formula, symmetry, case, theory, remark, estimated lowest 4f→5d absorption energy of Ce³⁺ [eV]
Ba2Ge5Si3O18, "P-6, hexagonal", -, "r²SCAN+U ΔSCF, scaled to measurement", -, 3.63
Ca3Al2O6, R-3m, -, "PBEsol ΔSCF, scaled to measurement", -, 2.94
Lu2Sr3Si3O12, "Ia-3d, cubic", site: Sr, "r²SCAN+U ΔSCF, scaled to measurement", -, 2.55
Ba5B3O9Br, "P6_3, hexagonal", -, "r²SCAN+U ΔSCF, scaled to measurement", -, 3.24
Ga2YSr2S6F, "P-42_1m, tetragonal", -, "r²SCAN+U ΔSCF, scaled to measurement", in a strongly distorted host, 2.84